formula	symmetry	case	measured	method	remark	result
Mg4AuAl	I422	-	-	BEEF-vdW	-	volume 20.8 Å³/atom
CrGeTe6	C2/m	-	-	r²SCAN+rVV10	-	field gradient Vzz (Cr) 2.24 ×10²¹ V/m²; field gradient's asymmetry (Cr) 0.21; quadrupole coupling size (Cr) 8.13 MHz; highest NQR line (Cr) 4.10 MHz; field gradient Vzz (Ge) -11.1 ×10²¹ V/m²; field gradient's asymmetry (Ge) 0.09
BiGeSe2Y4	P2/m, #10	substitutional Sn impurity at the Bi site, 1 of 4 replaced	-	HISS	-	density of states within about 0.4 eV of the Fermi level 0.201 states/eV per atom
Cu3O4Sr	Cmmm, #65	-	-	r2SCAN	-	formation energy -1.33 eV/atom
Al2NPtTi3	Fd-3m, #227	-	-	r2SCAN	-	states at the Fermi level per eV per atom of its element (Ti 3d) 0.66; states at the Fermi level per eV per atom of its element (Pt 5d) 0.15; states at the Fermi level per eV per atom of its element (Al 3p) 0.19; states at the Fermi level per eV per atom of its element (N 2p) 0.025
Sc4NiRu2Sn	R-3m	-	-	r2SCAN	-	resistivity times mean free path along worst axis 22.6 ×10⁻¹⁶ Ω m²; spin polarisation of current 12 %
PSnSr	P4/nmm, #129	-	-	PBEsol	-	volume 27.7 Å³/atom
P63/mmc Cd(0001) on Fm-3m K2Te(111)	-	-	-	r²SCAN+rVV10	-	shortest distance across 3.15 Å; interface dipole 2.08 eV
Ga2Mg3Sr3	Pnma, #62	-	-	r2SCAN	-	field gradient Vzz (Ga) 1.44 ×10²¹ V/m²; field gradient's asymmetry (Ga) 0.87; quadrupole coupling size (Ga) 5.97 MHz; highest NQR line (Ga) 3.34 MHz
CuGaPt2Sr	I-4m2, #119	(100) surface, d_slab = 6.3 Å	-	PBEsol	-	computed band gap 0.00 eV
CdGeNa2O4	I-4, #82	-	-	PBEsol	without LO-TO splitting	highest zone-center phonon frequency 714 cm-1
AlGaN2 (010) [Pmc2_1] [wurtzite (10-10)]/BaS3 (001) [P-42_1m]	-	-	-	r²SCAN+rVV10	-	work of separation 0.79 J/m²; shortest distance across 1.81 Å; interface dipole -0.36 eV
BaAu2SnTe4	C2221	temperature: 300	-	Boltzmann equation in PET-MAD, on a structure that the potential relaxed and DFT didn't	-	share of the lattice thermal conductivity that is tunnelling between modes at 300 K by the Boltzmann equation in a learned potential 19.36 %; share of the heat-carrying phonons' scattering that is by four-phonon collisions at 300 K by the Boltzmann equation in a learned potential 21.6 %; free path beyond which half of the heat is carried at 300 K by the Boltzmann equation in a learned potential 15.9 nm; lattice thermal conductivity along a at 300 K by the Boltzmann equation in a learned potential 0.64 W/(m K); lattice thermal conductivity along b at 300 K by the Boltzmann equation in a learned potential 0.37 W/(m K); lattice thermal conductivity along c at 300 K by the Boltzmann equation in a learned potential 0.33 W/(m K)
hexagonal zinc sulfide	-	-	ZnS (F-43m): static permittivity = 8.9 (300 K, oscillator fit to infrared reflectivity)	r2SCAN	-	static dielectric constant 8.4
BaNi6As2	P4/mmm	-	-	r2SCAN	-	colour CIELAB (L*) 80; colour CIELAB (a*) 1; colour CIELAB (b*) 10; colour CIELAB (C*) 10
MgO5SiV	P1, #1	-	-	r²SCAN+U and HSE06	signs depend on the cell's orientation	piezoelectric stress coefficient (e21) 0.05 C/m²; piezoelectric stress coefficient (e22) 0.27 C/m²; piezoelectric stress coefficient (e23) -0.28 C/m²; piezoelectric stress coefficient (e24) 0.11 C/m²; piezoelectric stress coefficient (e25) 0.17 C/m²; piezoelectric stress coefficient (e26) 0.42 C/m²
In4IrSr	Pmma, #51	-	-	r²SCAN + SOC	The undoped crystal's own electrons and holes change the coefficient by 10 μV/K or more up to 10²¹ per cm³ at 300 K, up to 10²¹ at 600 K and up to 10²¹ at 900 K, and the second set's often at heavier doping and lower temperature too. Those values hang on the overlap, and on giving electrons and holes the same relaxation time. HSE06 gives these bands no gap	undoped Seebeck coefficient with scattering by density of states (300 K) -11 μV/K; undoped Seebeck coefficient with scattering by density of states (600 K) -22 μV/K; undoped Seebeck coefficient with scattering by density of states (900 K) -29 μV/K
Co2YZr	P4/mmm, #123	-	-	r²SCAN+rVV10	-	density of states within about 0.4 eV of the Fermi level 0.469 states/eV per atom; spin polarisation near the Fermi level 36.48 %; largest spin moment on one atom 1.323 μB
Ca3Ge4Rh4	I-43m, #217	-	-	r2SCAN	-	plasma frequency 2.61 eV; rms Fermi velocity 3.57 ×10⁵ m/s; resistivity times mean free path 27.7 ×10⁻¹⁶ Ω m²
BaGaS4Y	P2_1/m, #11	-	-	r²SCAN+rVV10	-	electrons per atom (filled shells, Ba 5p) 6.0; band centre from the valence band top (filled shells, Ba 5p) -12.49 eV; electrons per atom (filled shells, Y 4d) 1.7; electrons per atom (filled shells, Ga 4s) 0.9; band centre from the valence band top (filled shells, Ga 4s) -8.18 eV; electrons per atom (filled shells, Ga 4p) 1.8
FSb3Sr5	I4/mcm, #140	calculated at 300 K	-	r²SCAN+rVV10	-	frequency below which heat is carried (50%) 41 cm-1; frequency below which heat is carried (90%) 114 cm-1
Ba2Bi2Ca	Cmc2_1, #36	-	-	r2SCAN	signs depend on the cell's orientation	second-harmonic coefficient (d32) -32.5 pm/V; second-harmonic coefficient (d33) 19.5 pm/V; second-harmonic coefficient (d31) 0.32 pm/V
Ag4AuSn	C2, #5	-	-	r2SCAN	-	density of states within about 0.4 eV of the Fermi level 0.252 states/eV per atom
BaO8P2Pt	C2/m, #12	holes in the valence band	-	HSE06 + SOC	-	highest power factor over relaxation time (300 K) 8.0 ×10¹⁰ W/(m K² s); highest power factor over relaxation time (600 K) 15 ×10¹⁰ W/(m K² s); highest power factor over relaxation time (900 K) 17 ×10¹⁰ W/(m K² s)
BrCl3PdRb2	Amm2, #38	-	-	r²SCAN+rVV10	-	bulk modulus 15 GPa
amorphous ZrO2 covered by largely disordered AlY	-	-	-	r²SCAN with HSE06 band edges	a learned potential made the glass; doubtful	hole barrier 4.297 eV
NdGaO3	Pnma	-	-	r2SCAN	-	mean electron effective mass 0.49 m_e
Cu3La4Sb8	I-42m, #121	-	-	r²SCAN+rVV10	-	electrons per atom (filled shells, Sb 5s) 1.6; band centre from the Fermi level (filled shells, Sb 5s) -9.27 eV; electrons per atom (filled shells, Sb 5p) 3.5; band centre from the Fermi level (filled shells, Sb 5p) -2.61 eV
ordered Mg0.5Cd0.5Te	P-4m2, #115	-	-	HSE06 with spin-orbit coupling	-	excess of the least direct gap over the band gap by HSE06 with spin-orbit coupling 0.00 eV; narrowing of HSE06's band gap by spin-orbit coupling 0.29 eV
Li2TeBr4I2	I4/m	-	-	HSE06	-	computed smallest direct gap 1.212 eV; hole mass (harmonic mean over directions) 0.122 m_e
Cs2ReI4Cl2	C2/m	-	-	HSE06	-	computed band gap 2.26 eV
BiTl	P2_1/m, #11	-	-	r²SCAN+rVV10	-	bulk modulus 23 GPa